Computed values

DFT-HSE06 run on PtTe2 (space group P-3m1) finished: calculated band gap = 0.00 eV; vs measured: PtTe2 (layered 1T, P-3m1): band gap = 0.5 eV (monolayer, scanning tunneling spectroscopy)
DFT-r2SCAN run on tetragonal BaAgGa3 (space group No. 107), +1.6% isotropic strain within the (001) plane finished: calculated band gap = 0.00 eV
DFT-HSE06 run on monoclinic Y2NICl2 (space group No. 12) finished: calculated band gap = 2.86 eV
DFT-HSE06 run on tetragonal RbSnBr2Cl (space group No. 140) finished: calculated band gap = 1.43 eV
DFT-HSE06 run on tetragonal Ba2SrTi2O7 (space group No. 139) finished: calculated band gap = 3.48 eV
DFT-HSE06 run on triclinic W26S53 (space group No. 1) finished: calculated band gap = 1.80 eV
DFT-r2SCAN run on tetragonal ordered In4.5Ga0.5Bi (space group No. 123) finished: calculated band gap = 0.00 eV
DFT-r2SCAN run on MnCr3Co (space group I4mm) (remark: doubtful) finished: calculated band gap = 0.00 eV
HSEsol run on orthorhombic IrAlO4 (space group No. 65) finished: calculated band gap = 0.00 eV
vdW-DF-C09 run on CaAg4P2 (space group Cmmm), +0.8% biaxial strain in the (001) plane finished: calculated band gap = 0.00 eV
DFT-r2SCAN run on Ta2O5 (space group C2/m) finished: calculated band gap = 3.69 eV; vs measured: Ta2O5 (Amm2): band gap = 4.0 eV (powder, diffuse reflectance)
r2SCAN+rVV10 run on HfSnPtSe6 (space group R3) finished: calculated band gap = 0.94 eV
DFT-HSE06 run on α-LiGaO2 (space group No. 166) finished: calculated band gap = 5.92 eV; vs measured: LiGaO2 (Pna21): band gap = 5.2 eV
DFT-HSE06 run on PdNi4 (space group I4/m), (110) surface, 4.0 Å film finished: calculated band gap = 0.00 eV
BEEF-vdW run on tetragonal GdCuSi (space group No. 129) finished: calculated band gap = 0.00 eV
DFT-HSE06 run on cubic CsRbMnF6 (space group No. 216) finished: calculated band gap = 5.58 eV
GFN1-xTB (tight binding) run on monoclinic Ge3C4 (space group No. 12) finished: calculated band gap = 1.12 eV
DFT-r2SCAN run on tetragonal ScRh2Sn (space group No. 139) finished: calculated band gap = 0.00 eV
DFT-r2SCAN run on MnPt7 (space group I4/mmm), +0.5% uniaxial strain along [110] finished: calculated band gap = 0.00 eV
GW (G0W0 from r2SCAN) run on rock salt LiH finished: calculated band gap = 5.51 eV
DFT-HSE06 run on monoclinic Rb3Np2ZrSe6 (space group No. 12) finished: calculated band gap = 0.27 eV
v2-sregTM run on hexagonal MgZr4InC2 (space group No. 187) finished: calculated band gap = 0.00 eV
SOGGA run on orthorhombic Pb2GeMgTe4 (space group No. 65), P = 6 GPa finished: calculated band gap = 0.00 eV
DFT-HSE06 run on monoclinic C10H2I2O2S2 (space group No. 14) finished: calculated band gap = 1.65 eV
mBEEF run on orthorhombic Co2Pt2Cu5 (space group No. 44) finished: calculated band gap = 0.00 eV
DFT-r2SCAN run on tetragonal Ca2Pd7ZnP3 (space group No. 119) finished: calculated band gap = 0.00 eV
HSE03 run on NaCl-type AlSb finished: calculated band gap = 0.00 eV; vs measured: AlSb (zincblende, F-43m): band gap = 1.62 eV
HSE06, corrected for spin-orbit coupling run on 1T-SnSe2 (space group P-3m1) finished: calculated band gap = 1.41 eV; vs measured: band gap = 1.0 eV (1T layered hexagonal (trigonal), optical absorption)
DFT-r2SCAN run on trigonal Fe3Co5Pd2 (space group No. 156) finished: calculated band gap = 0.00 eV
DFT-HSE06 run on orthorhombic CsPmCdTe3 (space group No. 63) (remark: 4f levels left out) finished: calculated band gap = 2.15 eV
DFT-HSE06 run on trigonal KTaMoO6 (space group No. 143) finished: calculated band gap = 4.66 eV
DFT-HSE06 run on rhombohedral KCa2NpO6 (space group No. 146) finished: calculated band gap = 3.25 eV